DFT results

a film of Pt(100) on Cu₂ZnGeSe₄(001) was studied in r2SCAN+rVV10, where its closest atomic contact across the interface equals 2.47 Å and its interfacial dipole equals 1.36 eV.
BaY2F8 [P4/mmm] (at 300 K) was studied in DFT-r2SCAN, where its median MFP of heat-carrying phonons equals 17 nm, its thermal-conductivity-weighted median phonon group velocity equals 2.7 km s⁻¹ and its τ_median of heat-conducting phonons equals 7.3 ps.
a film of AlInN₂(010) [wurtzite (10-10)] on trigonal SiO₂(10-10) was studied in r2SCAN+rVV10, where its closest atomic contact across the interface equals 1.76 Å.
ScPtSn [P-62m] was studied in DFT-r2SCAN, where its formation energy per atom equals -1.1 eV/atom.
In₂Bi [Fmmm, #69] was studied in r2SCAN+rVV10, where its formation energy per atom equals 0.0 eV/atom.
Within DFT-HSE06, CuIn₂AsTe₂ [I-4m2, #119] is found to have a HSE06 Fermi surface complexity factor for electrons of 0.8, a smallest principal electron effective mass (HSE06) of 0.06 m₀, a maximum eigenvalue of the electron effective mass tensor at the HSE06 level of 0.06 m₀, a HSE06 minimum direct CB1–CB2 splitting near the CBM of 1.36 eV, an assured HSE06 conduction-band complexity factor of 0.8 and an assured DOS mass md* for electrons from HSE06 of 0.05 m₀.
Y3Sc4 [C2/m] was studied in DFT-r2SCAN, where its number of interstitial electrons per formula unit equals 0.38.
Within DFT-r2SCAN, MgPdCuGa [F-43m, #216] is found to have a Pd 4d projected DOS at the Fermi level (states/eV per Pd atom) of 0.20, a Cu 3d projected DOS at the Fermi level (states/eV per Cu atom) of 0.085, a Ga 4s projected DOS at the Fermi level (states/eV per Ga atom) of 0.083 and a Ga 4p projected DOS at the Fermi level (states/eV per Ga atom) of 0.51.
Within r2SCAN shifted to the HSE06 gap, antifluorite Li₂Te is found to have a photon energy hν at the 10 per micron onset of direct absorption of 4.55 eV, a direct absorption coefficient at 589 nm of 0.00 per μm and an ideal solar conversion efficiency of a 0.5 micron thick PV cell without phonon-assisted absorption of 0.0 %.
CeCdPO [R-3m] was studied in MACE-MPA-0 (machine-learned potential), where its VRH shear modulus G equals 30.46 GPa, its Young's modulus (Voigt–Reuss–Hill average) equals 81.33 GPa, its stiffness matrix element C11 equals 123.2 GPa, its stiffness matrix element C12 equals 48.85 GPa, its stiffness matrix element C13 equals 67.43 GPa and its stiffness matrix element C33 equals 128.6 GPa.
FePt [I4₁/amd, #141] was studied in DFT-r2SCAN, where its formation energy per atom equals -0.3 eV/atom. Experimentally, FePt (P4/mmm) has a formation enthalpy of -46 kJ/mol, or -0.2384 eV/atom (high-temperature direct synthesis calorimetry).
InGeCrF6 [P3] (-1.5% uniaxial strain along [11-20]) was studied in rVV10, where its largest local magnetic moment (spin contribution) equals 2.471 μB, its strain energy equals 0.465 meV atom⁻¹ and its uniaxial stress (+ tensile, − compressive) equals -0.608 GPa.